Calculated properties

| formula | symmetry | experiment | theory | remark | formation energy from the elements [eV atom⁻¹] |
|---|---|---|---|---|---|
| Sc$_{13}$Mg$_3$ intermetallic | Amm2, orthorhombic | - | DFT-r2SCAN | - | 0.02 |
| LaMg$_3$Rh$_8$ intermetallic | R3m, rhombohedral | - | DFT-r2SCAN | - | -0.36 |
| PtAg$_3$ intermetallic | Pm$\bar{3}$m, cubic | - | DFT-HSE06 | - | -0.02 |
| D024 HfPd$_3$ | - | formation enthalpy -354 kJ/mol, or -0.9172 eV/atom (powder, direct synthesis calorimetry) | HSE06, corrected for spin-orbit coupling | - | -1.00 |
| SrGa$_2$Ge$_2$O$_8$ | C2/c, monoclinic | - | DFT-r2SCAN | - | -2.18 |
| CdSnGeZnO4 | Pm | - | rSCAN | doubtful: it includes the strain energy of another functional's geometry | -1.28 |
| 3R-Ta$_2$CS$_2$ | - | - | DFT-r2SCAN | doubtful: it includes the strain energy of another functional's geometry | -1.09 |
| Ta$_2$Pb intermetallic | I4/mmm, tetragonal | - | r2SCAN+SOC | - | 0.28 |
| C$_{19}$H$_{14}$NOPS | P$\bar{1}$, triclinic | - | r2SCAN+rVV10 | - | -0.04 |
| Ir$_2$PtGa$_3$ intermetallic | P4/mmm, tetragonal | - | DFT (LDA) | doubtful: it includes the strain energy of another functional's geometry | -0.42 |
| calcium titanium oxide Ca$_2$TiO$_4$ | I4/mmm, tetragonal | - | DFT-r2SCAN | - | -3.34 |
| GdAlCO | R$\bar{3}$m, rhombohedral | - | DFT-r2SCAN | - | -1.74 |
| SrGa$_2$As$_2$O$_7$ | R32, rhombohedral | - | DFT-r2SCAN | - | -2.01 |
| strontium lanthanum manganese oxide Sr$_4$LaMn$_5$O$_{15}$ | C2/m, monoclinic | - | r2SCAN+U | - | -2.64 |
| Y$_5$ScAl$_6$ intermetallic | Immm, orthorhombic | - | DFT-r2SCAN | - | -0.43 |
| magnesium yttrium copper phosphide MgYCuP$_2$ | P3m1, trigonal | - | DFT-r2SCAN | - | -1.07 |
| BeAgAuGeO$_4$ | I$\bar{4}$, tetragonal | - | r2SCAN+D3(BJ)-ATM | - | -1.31 |
| In4BAsP2Sb2 | Cm | - | DFT-PBEsol | - | -0.01 |
| platinum nickel oxide PtNi$_3$O$_6$ | R3, rhombohedral | - | rVV10 | not the ground state | -0.85 |
| Ga$_4$PBi$_2$Sb | R3m, rhombohedral | - | DFT-PBEsol | - | -0.03 |
| C$_{16}$H$_{12}$AgClN$_2$O$_4$S | P$\bar{1}$, triclinic | - | r2SCAN+rVV10 | - | 0.02 |
| scandium niobium oxide ScNbO$_4$ | C2/m, monoclinic | - | DFT (LDA) | doubtful: it includes the strain energy of another functional's geometry | -3.36 |
| Cd$_2$Se$_3$S | Pc, monoclinic | - | r2SCAN+rVV10 | - | -0.47 |
| WCrSn intermetallic | I4/mmm, tetragonal | - | DFT-r2SCAN | - | 0.18 |